Simulation summary

Cm₂SeCl₄ (C2/c) was studied in r²SCAN+rVV10, where its energy above hull (E_hull) equals 19 meV atom⁻¹, its E_coh per atom equals 4.80 eV atom⁻¹, its volumetric mass density equals 6.74 g/cm3, its net magnetisation equals 0.00 μB per formula unit and its heat of formation with spin-orbit effects included equals -2.452 eV atom⁻¹.
Co3 Mn1 (Immm) was studied in DFT-r2SCAN, where its magnetic moment on the manganese atom equals 3.37 μB. As measured, Co0.75Mn0.25 (alloy, Fm-3m) has an ordered moment of 0.21 μB (for Mn, average moment).
Cu1 La1 O2 (P6₃/mmc) was studied in DFT-PBEsol, where its softest optical mode frequency at q = 0 (negative if unstable) equals 30.31 cm^-1, its ε∞ (isotropic average) equals 4.957, its direction-averaged n(0) equals 2.226 and its double refraction (ne − no) equals -0.108.
Fe2 Mn1 Ni1 (I4/mmm) (+2% biaxial strain in the (001) plane, other dimensions held) was studied in DFT-r2SCAN (remark: doubtful: it relaxed to a cell whose proportions differ from the given one's by over 8%), where its magnetic moment equals 2.47 μB per atom.
RbSnIO6 (P6322) (at 600 K) was studied in DFT-r2SCAN, where its ω at 50% κph accumulation (100 nm grains) equals 72 cm^-1 and its ω at 90% κph accumulation (100 nm grains) equals 241 cm^-1.
Co2 Ni1 O4 (Imma) was studied in r²SCAN+U shifted to the HSE06 gap, where its static index of refraction (electronic only) equals 2.39, its high-frequency dielectric constant ε∞ equals 5.73, its index of refraction n for 589 nm light equals 2.53, its long-wavelength birefringence equals 0.057, its 589 nm birefringence equals 0.079 and its Abbe's number equals 14.
Within r²SCAN+rVV10, Al1 Sr1 (R3̄m) is found to have a volume-normalized absorption cross section of a small nanosphere in water (400–700 nm) of 31 μm²/μm³ and a volume-normalized absorption cross section of a small nanosphere in water (700–1350 nm) of 7.4 μm²/μm³.
tetragonal LiBO₂ (temperature: 300, grain: 20, mass of: Li, mass: 1.0) was studied in Boltzmann equation in the hybrid HSE06, with Li's mass set to 1, where its off-diagonal share of the phonon thermal conductivity at 300 K in an HSE06 BTE calculation with the mass of one atomic species changed equals 0.52 %, its four-phonon scattering fraction for heat-carrying phonons at 300 K (BTE, HSE06, one element's mass changed) equals 1.5 %, its median mean free path for heat conduction at 300 K from the phonon Boltzmann equation with HSE06 and a modified mass for one element equals 116.4 nm, its lattice thermal conductivity along the a axis at 300 K from the Boltzmann transport equation using HSE06, with the mass of one element altered equals 79.81 W/(m K), its lattice thermal conductivity along the b axis at 300 K from the Boltzmann transport equation in HSE06 with the atomic mass of one element changed equals 79.81 W/(m K) and its κ_lat,c (300 K, BTE, HSE06, mass substitution on one element) equals 83.93 W/(m K).
As4 Hf2 Ni2 Rh2 Ti1 (Pm) was studied in DFT-r2SCAN (remark: metallic, and in good metals electrons carry most of the heat), where its bulk/shear modulus ratio equals 2.33, its speed of longitudinal sound waves equals 5.03 km/s, its transverse sound velocity equals 2.63 km/s, its average speed of sound equals 2.94 km/s, its Debye temperature θD equals 347 K and its minimum lattice thermal conductivity equals 0.90 W/(m K).
C1 Si5 (Imm2) was studied in SCAN+rVV10, where its E_f equals 0.12 eV atom⁻¹.
Within PBEsol+DMFT at 600 K with a fixed double counting, paramagnetic, Fe1 Pt1 Zr2 (Pmma) (double counting: fixed, bands: pbesol, kelvin: 600) is found to have a DMFT bandgap Eg in the PM phase of 0.0 eV, a ratio of the DMFT effective mass to the band mass of 1.57, a γ_DMFT per f.u. of 21.8 mJ/(mol K²), a maximum single-axis long-lived local moment of the paramagnetic phase from DMFT of 0.83 μB and a largest equal-time local moment along one axis in DMFT of 1.96 μB.
Within DFT-r2SCAN, Dy1 Ga3 (P6₃/mmc) (remark: 4f levels left out) is found to have a calculated bandgap of 0.00 eV.
As1 Ga1 Si1 (Cmc2₁) was studied in r²SCAN+rVV10, where its magnetic moment equals 0.00 μB per atom.
Within DFT-r2SCAN, Ac2 Ca3 Si4 (P2₁/c) is found to have an E_f of -0.69 eV atom⁻¹.
Within DFT-r2SCAN, Al2 Li2 Se1 Te3 (C2) (remark: doubtful) is found to have a directional harmonic mean hole mass ⟨1/mh*⟩⁻¹ of 0.523 m_0.
Within DFT-r2SCAN, Ag1 Cs1 H6 Ru1 (Cm) is found to have an energy above hull (E_hull) of 91 meV atom⁻¹, an E_coh per atom of 2.72 eV atom⁻¹ and a volumetric mass density of 4.90 g/cm3.